Crystal  Symmetry  Case  Theory  Remark  Result  measured
orthorhombic BiAgK2  Cmcm  -  DFT-PBE  -  total magnetic moment per atom 0.00 μB per atom  -
rhombohedral MgCN2  R-3m  -1.2% equibiaxial strain in (0001)  DFT-PBEsol  -  stiffness matrix element C13 64.60 GPa; stiffness matrix element C33 404.8 GPa; stiffness matrix element C44 0.66 GPa; energy relative to the unstrained structure 1.934 meV per atom; average in-plane stress (tensile positive) -2.180 GPa; Poisson's ratio (Hill) 0.399  -
tetragonal TiHfN2  P4/mmm  -1.5% equibiaxial strain in (001)  PET-OMat-S (machine-learned potential)  -  lowest Γ-point phonon frequency excluding acoustic modes (imaginary reported as negative) 193.9 cm^-1  -
hexagonal PdLiAs  P63/mmc  -  DFT-PBE  -  density ρ 6.71 g/cm3; signed distance to the hull of all other phases (positive above) -7 meV per atom; cohesive energy per atom 3.31 eV atom⁻¹; density of states at the Fermi level 0.38 per eV per atom  -
Sn3S5Se  -  two-dimensional crystal  DFT-PBEsol  -  calculated bandgap energy 1.09 eV  -
cubic SrCl2  -  under an applied pressure of 4.5 GPa  HSE06@PBE  -  calculated bandgap energy 6.76 eV  SrCl2 (Fm-3m) at ambient pressure: band gap 7.5 eV (Cl K and L2)
cubic diamond (C)  -  under an applied pressure of 15 GPa  DFT (LDA)  -  calculated bandgap energy 4.28 eV  C (diamond, Fd-3m) at ambient pressure: band gap 5.5 eV (298 K)
tetragonal RuCoO4  I41md  -  r²SCAN+U  -  total magnetic moment per atom 0.00 μB per atom  -
orthorhombic V3BC  Cmcm  -  DFT-r2SCAN  -  density ρ 5.80 g/cm3; cohesive energy per atom 6.23 eV atom⁻¹; density of states at the Fermi level 0.32 per eV per atom  -
TiMn2Ge2  I4/mmm  double counting: fixed, kelvin: 600  PBEsol+DMFT at 600 K with a fixed double counting  -  proportion of states on the magnetic ions at the poorer edge of the DMFT band gap, defined as 0 if the gap is absent or set by a broad band 0.0 %  -
CuPtO2  C2/m  -  DFT-r2SCAN  -  density ρ 9.03 g/cm3; cohesive energy per atom 4.17 eV atom⁻¹; density of states at the Fermi level 0.035 per eV per atom  -
orthorhombic SnCu3  Pnma  -  DFT-r2SCAN  -  total magnetic moment per atom 0.00 μB per atom  -
tetragonal Al4IrTbSi2  P4/mmm  NSP calculation  DFT-PBE  4f levels left out  calculated bandgap energy 0.00 eV  -
ThC2  C2  -  r²SCAN+rVV10  -  V/N 15.5 Å³/atom  ThC2 (C2/c): volume 14.69 Å³/atom (diffraction)
Au2O3  Fdd2  -  DFT-r2SCAN  -  r2SCAN electronic dielectric constant 7.95  -
tetragonal PbSi9  I-4  -  PET-OMat-S (machine-learned potential)  -  compression modulus 77 GPa  -
orthorhombic SnCs2Sb2  Ibam  -  r²SCAN+rVV10  -  total magnetic moment per atom 0.00 μB per atom  -
trigonal GaInN2  P3m1  +1.2% equibiaxial strain in (0001)  DFT-PBEsol  -  V/N 13.6 Å³/atom  -
hexagonal PbSr2  P63/mmc  -  DFT-r2SCAN  -  enthalpy of formation -0.68 eV atom⁻¹  -
cubic WBa3O6  Fm-3m  -  DFT-PBE  -  calculated bandgap energy 2.68 eV  -
K2MnCl4  Fd-3m  -  r²SCAN+U+rVV10  -  density ρ 2.18 g/cm3; signed distance to the hull of all other phases (positive above) 78 meV per atom  -
tetragonal NiCo3Hf2Si4  P-4m2  -  DFT-r2SCAN  -  density ρ 8.87 g/cm3; signed distance to the hull of all other phases (positive above) 8 meV per atom; cohesive energy per atom 5.73 eV atom⁻¹; density of states at the Fermi level 0.37 per eV per atom  -
orthorhombic TaTlK2S4  Cmc21  -  r²SCAN+rVV10  -  enthalpy of formation -1.24 eV atom⁻¹  -
monoclinic KI5O13  C2  -  r²SCAN+rVV10  -  shear modulus G 14.8 GPa; modulus of elasticity 37.7 GPa  -